[experimental] H3Co(CN)6 (trigonal, P-31m, Z = 1): unit cell volume = 204.1 Å³
[experimental] C12H9BrN2 (P-1, Z = 2, 293 K, diffraction): unit cell volume = 533.2 Å³
[experimental] SmTl (P4/mmm, Z = 1, diffraction): unit cell volume = 55.26 Å³
[experimental] BaLa2ZnS5 (I4/mcm, 36 atoms per cell, diffraction): unit cell volume = 871.1 Å³
[experimental] Ca (fcc, Fm-3m, 4 atoms per cell, 298 K): unit cell volume = 174.7 Å³
[experimental] ThGeO4 (I41/amd, Z = 4, powder X-ray diffraction): unit cell volume = 342.1 Å³
[experimental] Mn3Ge (hexagonal DO19, P63/mmc, 8 atoms per cell): unit cell volume = 107.5 Å³
[experimental] Mo (bcc, Im-3m, 2 atoms per cell, polycrystal, foil, (211) peak, X-ray diffraction): unit cell volume = 31.16 Å³